Simulation summary

Compound & Symmetry & System & Functional & Remark & Result & experiment \\
\hline
C12H8MoN2O4Zn & P2_1/m, No. 11 & - & hybrid DFT (HSE06) & - & calculated direct band gap 3.55 eV; calculated Eg (with SOC) 3.48 eV & - \\
Cu2AgCaF8 & I-4, No. 82 & - & hybrid DFT (HSE06) & - & calculated direct band gap 2.39 eV & - \\
IrSnAlO6 & P-31c, No. 163 & - & hybrid DFT (HSE06) & - & calculated direct band gap 1.00 eV & - \\
AlGaZnTe4 & I-4, No. 82 & - & hybrid DFT (HSE06) & - & calculated direct band gap 2.03 eV; calculated Eg (with SOC) 1.49 eV; calculated minimum vertical band gap in the presence of SOC 1.73 eV & - \\
C17H13NO3 & P-1, No. 2 & - & hybrid DFT (HSE06) & - & calculated direct band gap 2.51 eV; calculated Eg (with SOC) 2.48 eV & - \\
PuCrPbO6 & P-31c, No. 163 & - & hybrid DFT (HSE06) & - & calculated direct band gap 1.76 eV & - \\
NaSeO2 & P2/c, No. 13 & - & r²SCAN+rVV10 & - & calculated direct band gap 2.05 eV & - \\
CdCoIO6 & P312 & - & DFT (r2SCAN) & - & calculated direct band gap 1.80 eV; calculated Eg (with SOC) 1.60 eV & - \\
Zr3TeBr7 & P3m1, No. 156 & - & hybrid DFT (HSE06) & - & calculated direct band gap 1.31 eV; calculated Eg (with SOC) 1.15 eV & - \\
Mg2RaS3 & Immm, No. 71 & - & DFT (r2SCAN) & - & calculated direct band gap 3.18 eV; calculated Eg (with SOC) 2.68 eV & - \\
TcRb2O4 & Pnma, No. 62 & - & hybrid DFT (HSE06) & - & calculated direct band gap 1.53 eV & - \\
AgCsPS3 & C2/m, No. 12 & - & hybrid DFT (HSE06) & - & calculated direct band gap 2.93 eV; calculated Eg (with SOC) 2.92 eV & - \\
In2MoSbO8 & Cmmm & - & hybrid DFT (HSE06) & - & calculated direct band gap 2.85 eV & - \\
BeYNdCaO5 & Pna2_1, No. 33 & - & DFT (r2SCAN) & 4f levels left out & calculated direct band gap 4.58 eV & - \\
TlNi(BO3)2 & R-3 & - & hybrid DFT (HSE06) & - & calculated direct band gap 1.81 eV; calculated Eg (with SOC) 1.71 eV & - \\
chalcopyrite CuInSe2 & I-42d & - & hybrid DFT (HSE06) & - & calculated direct band gap 0.75 eV; calculated Eg (with SOC) 0.67 eV; calculated minimum vertical band gap in the presence of SOC 0.67 eV & band gap 1.02 eV (chalcopyrite, 300 K), band gap 1.04 eV (chalcopyrite) \\
La2RuN3 & Immm & - & hybrid DFT (HSE06) & - & calculated direct band gap 0.83 eV & - \\
CdTiTeO6 & P-31c & - & hybrid DFT (HSE06) & - & calculated direct band gap 4.33 eV; calculated Eg (with SOC) 3.96 eV; calculated minimum vertical band gap in the presence of SOC 4.33 eV & - \\
Ir3RhBa2O12 & C2, No. 5 & - & hybrid DFT (HSE06) & - & calculated direct band gap 0.59 eV & - \\
ilmenite NiTiO3 & R-3 & - & GW (G0W0 from r²SCAN) & - & calculated direct band gap 3.69 eV; quasi-particle pole strength at the valence band top 0.67; quasiparticle weight at the conduction band minimum 0.69 & - \\
cubic Sc2O3 & - & structure relaxed at the r²SCAN level & hybrid DFT (HSE06) & - & calculated direct band gap 5.69 eV & band gap 6.3 eV \\
PaCF & C2/m & - & hybrid DFT (HSE06) & - & calculated direct band gap 0.87 eV & - \\
NdPr2Tl3Te6 & C2/m, No. 12 & - & hybrid DFT (HSE06) & 4f levels left out & calculated direct band gap 1.81 eV; calculated Eg (with SOC) 0.83 eV; calculated minimum vertical band gap in the presence of SOC 1.64 eV & - \\
SbN2F5 & Immm, No. 71 & - & hybrid DFT (HSE06) & - & calculated direct band gap 6.72 eV; calculated Eg (with SOC) 6.51 eV; calculated minimum vertical band gap in the presence of SOC 6.73 eV & - \\
PtTlRbF6 & P312, No. 149 & - & hybrid DFT (HSE06) & - & calculated direct band gap 4.15 eV; calculated Eg (with SOC) 4.04 eV; calculated minimum vertical band gap in the presence of SOC 4.13 eV & - \\
K3MgCO7P & Pmmn, No. 59 & - & hybrid DFT (HSE06) & - & calculated direct band gap 6.58 eV; calculated Eg (with SOC) 6.58 eV & - \\
Zr2ON2 & P1, No. 1 & - & hybrid DFT (HSE06) & - & calculated direct band gap 2.87 eV; calculated Eg (with SOC) 2.78 eV & - \\
SnU2Tl2Se6 & C2/m, No. 12 & - & hybrid DFT (HSE06) & - & calculated direct band gap 1.77 eV & - \\
Sr2ScGaO5 & Ima2 & - & hybrid DFT (HSE06) & - & calculated direct band gap 4.50 eV; calculated Eg (with SOC) 4.50 eV & - \\
CrLiN2 & Pna2_1, No. 33 & - & hybrid DFT (HSE06) & - & calculated direct band gap 0.39 eV & - \\
Hg2CdF6 & P42/mnm & - & hybrid DFT (HSE06) & - & calculated direct band gap 2.87 eV; calculated Eg (with SOC) 2.74 eV; calculated minimum vertical band gap in the presence of SOC 2.74 eV & - \\
Mg2AgF6 & P4_2/mnm, No. 136 & - & hybrid DFT (HSE06) & - & calculated direct band gap 2.59 eV & - \\